First-principles data

1. B1 SiC: TPSS theoretical band-gap energy 0.0 eV; vs experiment: SiC (4H, P63mc): band gap 3.2 eV (300 K)
2. LiCuS (P4/nmm): r2SCAN theoretical band-gap energy 1.6 eV; vs experiment: LiCuS (phase not stated): optical gap 2.5 eV (assuming forbidden direct transition, sputtered film, optical transmission and reflection)
3. TlTaBr5Cl3 (P1): HSE06 theoretical band-gap energy 2.8 eV
4. LuBi$_{2}$Se$_{4}$Cl (C2/m): r2SCAN+D3 theoretical band-gap energy 1.6 eV
5. RbInTe$_{2}$ (I4/mcm): HSE06 theoretical band-gap energy 1.8 eV
6. CoFeF$_{6}$ (C2/m): r2SCAN+U theoretical band-gap energy 2.4 eV
7. ZrTa$_{3}$WC$_{5}$ (Cm), (010)-plane biaxial strain: +1.5%: PBEsol theoretical band-gap energy 0.0 eV
8. L12 PtCu$_{3}$, (111)-plane biaxial strain: +0.75%: LDA theoretical band-gap energy 0.0 eV; vs experiment: unstrained PtCu3 (ordered L1_2, Pm-3m): band gap 0 eV (metallic, no gap)
9. YThSe$_{4}$ (P4mm): optB86b-vdW theoretical band-gap energy 0.0 eV
10. Mg$_{3}$ScN$_{3}$ (P6$_{3}$/mmc): r2SCAN theoretical band-gap energy 2.3 eV
11. zinc-blende CdTe: r2SCAN+D4 theoretical band-gap energy 1.2 eV; vs experiment: band gap 1.5 eV (bulk)
12. ThP2S6 (P42/m): HSE06+D3 theoretical band-gap energy 3.6 eV
13. Hf$_{8}$TiSi$_{7}$O$_{32}$ (I$\bar{4}$2m): HSE06 theoretical band-gap energy 6.1 eV
14. Al$_{4}$Sb$_{2}$O$_{9}$ (Pbam): HSE06 theoretical band-gap energy 4.1 eV
15. CuGe$_{2}$ICl$_{2}$ (P$\bar{3}$m1): HSE06 theoretical band-gap energy 0.1 eV
16. monoclinic TaTe$_{2}$ (C2/m): optB86b-vdW theoretical band-gap energy 0.0 eV; vs experiment: band gap 0 eV (metallic, no gap)